{"formula": "ScRh3C", "sg": "Pm-3m", "case": "Rh 3d core level, reference: rhodium, in space group 225", "xc": "r2SCAN", "core-level binding energy referenced to the Fermi level [eV]": 307.38, "XPS binding energy shift [eV]": 0.18, "initial-state CLS [eV]": -0.12, "final-state contribution to the CLS [eV]": 0.30}
{"formula": "Na2(OH)F", "sg": "P21/m", "xc": "r²SCAN+rVV10 shifted to the HSE06 gap", "long-wavelength limit of the optical refractive index n∞": 1.41, "ε∞": 1.98, "index of refraction n for 589 nm light": 1.41, "long-wavelength Δn": 0.026, "refractive-index anisotropy at 589 nm": 0.025, "νd": 67}
{"formula": "SnCl2", "sg": "C2/m", "xc": "HSE06", "calculated smallest direct gap [eV]": 3.214, "lab value": "SnCl2 (Pnma): band gap = 3.9 eV (300 K, diffuse reflectance)"}
{"formula": "GaHf₃Rh₆Zn₂", "sg": "No. 71", "case": "15 GPa", "xc": "AM05", "calculated electronic band gap [eV]": 0.00}